First-principles data

Formula  Space group  System  Method  Remark  Result  experimental value
tetragonal TiPd12Al3 intermetallic  P4/mmm  -  r²SCAN  -  field gradient Vzz (Ti) -0.19 ×10²¹ V/m²; field gradient's asymmetry (Ti) 0.00; quadrupole coupling size (Ti) 1.15 MHz; highest NQR line (Ti) 0.246 MHz  -
a-SiO2/largely crystalline HfO2 with a mixed AlO_x–BaO_x layer (75% Al, 25% Ba)  -  -  r2SCAN with HSE06's opening  a learned potential made the glass  computed slab gap 4.964 eV  -
rhombohedral SrCaSSe  R3m  -  r²SCAN  -  static dielectric constant 10.8  -
alpha-GaPO4  P3121  -  r2SCAN shifted to the HSE06 gap  -  refractive index at long wavelengths 1.59; electronic permittivity 2.53; refractive index at 589 nm 1.60; birefringence at long wavelengths 0.011; birefringence at 589 nm 0.012; Abbe number 76  refractive index 1.603 (quartz type, at 589 nm), electronic permittivity 2.57 (optical)
Zn6Sb  P4/mmm  -  r²SCAN  -  wavelength (dip in reflectance) 460 nm; reflectance (dip in reflectance) 65 %  -
Hf4TiSSe9  Cm  -  optB88-vdW  doubtful: the gap is so narrow that the bands may be inverted  hole mass (harmonic mean over directions) 0.237 m_e  -
B2 MoW  -  1 + 1 superlattice  optB88-vdW  -  volume 15.9 Å³ per atom  -
hexagonal SrPdAg4 intermetallic  P-6m2  -  HSE  -  lowest optical phonon at the zone centre (negative if imaginary) 55.38 cm⁻¹  -
C49 HfSi2  -  -  PBEsol + SOC  -  phonon energy below which half of the resistivity at 77 K lies 16 meV  -
monoclinic TlIn3S5 (thallium indium sulfide)  C2/m  (100) surface, top layer TlS, then In  r²SCAN  -  surface energy 0.37 J/m²  -
Ca2PdScO6  P21/c  -  r²SCAN  -  states at the Fermi level per eV per atom of its element (Ca 3d) 0.059; states at the Fermi level per eV per atom of its element (Pd 4d) 1.18; states at the Fermi level per eV per atom of its element (Sc 3d) 0.029; states at the Fermi level per eV per atom of its element (O 2p) 0.53  -
rhombohedral NaLi2CuF6 (sodium lithium copper fluoride)  R3  -  r²SCAN  -  electrons per atom (filled shells, Cu 3d) 8.7; band centre from the valence band top (filled shells, Cu 3d) -3.02 eV; electrons per atom (filled shells, F 2p) 5.7; band centre from the valence band top (filled shells, F 2p) -1.77 eV  -
WIr2  Cmcm  -  r²SCAN  -  reflectance (450 nm) 58 %; reflectance (550 nm) 57 %; reflectance (633 nm) 57 %; reflectance (650 nm) 57 %  -
orthorhombic SiGe2  Pnnm  -  GGA-PBEsol  -  density of states within about 0.2 eV of the Fermi level 0.374 states/eV per atom  -
Ca2AuSn  Fm-3m  -  r²SCAN  -  plasma frequency 4.90 eV; rms Fermi velocity 7.53 ×10⁵ m/s; resistivity times mean free path 16.2 ×10⁻¹⁶ Ω m²  -
Ag3AsS3(11-20) (R3c)/PbS(100) (Fm-3m)  -  -  r2SCAN+rVV10  -  work of separation 0.54 J/m²; shortest distance across 2.46 Å; interface dipole 0.61 eV  -
tetragonal Be2GeSiN4  I-4  -  r²SCAN  -  mean on site force constant (Be) 214 N/m; mean on site force constant (Ge) 504 N/m; mean on site force constant (Si) 576 N/m; mean on site force constant (N) 389 N/m  -
monoclinic BaZnGaF7 (barium zinc gallium fluoride)  P21/c  point defect O(F), site 4e at 0.02 0.52 0.73  r2SCAN with HSE06 band edges  -  emission width at 300 K (electron capture at charge 0) 0.82 eV  -
tetragonal BaNi2In2 intermetallic  P4/nmm  -  r²SCAN  -  colour CIELAB (L*) 80; colour CIELAB (a*) 0.00; colour CIELAB (b*) 6; colour CIELAB (C*) 6  -
stannite Cu2CdGeSe4  I-42m  -  r²SCAN  -  mean phonon frequency (Cu) 116 cm-1; mean phonon frequency (Cd) 96 cm-1; mean phonon frequency (Ge) 190 cm-1; mean phonon frequency (Se) 155 cm-1  -
tetragonal Fe2Pt3Cu intermetallic  P4/mmm  -  r²SCAN  -  states at Fermi level with spin-orbit coupling 0.60 per eV per atom; cohesive energy with spin-orbit coupling 5.04 eV/atom  -
monoclinic Bi7O5F11  C2  -  GW (G₀W₀@r2SCAN)  -  computed least direct gap 6.06 eV; quasiparticle weight at valence top 0.78; quasiparticle weight at conduction bottom 0.84; computed band gap with spin-orbit coupling 5.45 eV; computed least direct gap with spin-orbit coupling 5.49 eV  band gap 4.05 eV (UV-vis diffuse reflectance)
cubic ZrVF6 (zirconium vanadium fluoride)  Fm-3m  -  HSE  -  sizes of the largest moments within atomic spheres (V) 2.27 μB  -
tetragonal CePtAl5 intermetallic  P4/mmm  -  r²SCAN  -  interband ε2 (3 eV) 13; interband ε2 (5 eV) 13  -